Simulation summary

crystal, space group, functional, result, measured
ZrBi2S5, "Cmcm, No. 63", r²SCAN shifted to the HSE06 gap with spin–orbit coupling, long-wavelength index of refraction 3.23; high-frequency dielectric constant ε∞ 10.4; n(589 nm) 4.16; birefringence in the long-wavelength limit 0.343; birefringence Δn at 589 nm 0.951; direct absorption onset at α = 1 μm⁻¹ 1.72 eV, -
AgLa2NaSe4, "P2/m, No. 10", r²SCAN+rVV10 shifted to the HSE06 gap, long-wavelength index of refraction 2.56; high-frequency dielectric constant ε∞ 6.54; n(589 nm) 2.78; birefringence in the long-wavelength limit 0.127; birefringence Δn at 589 nm 0.162; direct absorption onset at α = 1 μm⁻¹ 2.90 eV, -
C4H12Cl4FeN, "Pma2, No. 28", r²SCAN+rVV10 shifted to the HSE06 gap, long-wavelength index of refraction 1.64; high-frequency dielectric constant ε∞ 2.70; n(589 nm) 1.68; birefringence in the long-wavelength limit 0.020; birefringence Δn at 589 nm 0.027; V-number 24, -
Ba3GdB3O9, "R-3, No. 148", r²SCAN shifted to the HSE06 gap, long-wavelength index of refraction 1.74; high-frequency dielectric constant ε∞ 3.01; n(589 nm) 1.75; birefringence in the long-wavelength limit 0.010; birefringence Δn at 589 nm 0.011; V-number 64, -
TlHCl2, "I4/mcm, No. 140", r²SCAN+rVV10 shifted to the HSE06 gap, long-wavelength index of refraction 1.96; high-frequency dielectric constant ε∞ 3.85; n(589 nm) 2.02; birefringence in the long-wavelength limit 0.070; birefringence Δn at 589 nm 0.069; V-number 24, -
ZnCl2, Pna21, r²SCAN+rVV10 shifted to the HSE06 gap, long-wavelength index of refraction 1.75; high-frequency dielectric constant ε∞ 3.07; n(589 nm) 1.78; birefringence in the long-wavelength limit 0.006; birefringence Δn at 589 nm 0.006; V-number 43, ZnCl2 (phase not stated): refractive index 1.68
C2H8N10O4, "P21/c, No. 14", r²SCAN+rVV10 shifted to the HSE06 gap, long-wavelength index of refraction 1.78; high-frequency dielectric constant ε∞ 3.18; n(589 nm) 1.82; birefringence in the long-wavelength limit 0.267; birefringence Δn at 589 nm 0.285; V-number 27, -
AuSbTe, "C2/c, No. 15", r²SCAN+rVV10 shifted to the HSE06 gap, long-wavelength index of refraction 5.91; high-frequency dielectric constant ε∞ 35.0; n(589 nm) 4.37; birefringence in the long-wavelength limit 0.677; birefringence Δn at 589 nm 0.463; direct absorption onset at α = 1 μm⁻¹ 0.71 eV, -
Ag2Gd2TeSe3, "Cm, No. 8", r²SCAN+rVV10 shifted to the HSE06 gap, long-wavelength index of refraction 2.89; high-frequency dielectric constant ε∞ 8.32; n(589 nm) 3.42; birefringence in the long-wavelength limit 0.085; birefringence Δn at 589 nm 0.112; direct absorption onset at α = 1 μm⁻¹ 2.05 eV, -
TlMo(AsO4)2, P-1, r²SCAN+U shifted to the HSE06 gap, long-wavelength index of refraction 2.07; high-frequency dielectric constant ε∞ 4.27; n(589 nm) 2.14; birefringence in the long-wavelength limit 0.068; birefringence Δn at 589 nm 0.222; direct absorption onset at α = 1 μm⁻¹ 1.72 eV, -
Mg3Al2N4, C2/c, r²SCAN shifted to the HSE06 gap, long-wavelength index of refraction 2.06; high-frequency dielectric constant ε∞ 4.23; n(589 nm) 2.11; birefringence in the long-wavelength limit 0.044; birefringence Δn at 589 nm 0.052; V-number 30, -
Te, "P63mc, No. 186", r²SCAN+rVV10 shifted to the HSE06 gap, long-wavelength index of refraction 6.54; high-frequency dielectric constant ε∞ 42.8; n(589 nm) 4.24; birefringence in the long-wavelength limit 0.104; birefringence Δn at 589 nm 0.978; direct absorption onset at α = 1 μm⁻¹ 0.61 eV, "Te (P3121): size of the birefringence 1.45 (single crystal); Te (P3221): electronic permittivity 23 (in the basal plane, handbook value); Te (trigonal, P3121): refractive index 4.8 (polycrystal, extrapolated to infinite wavelength)"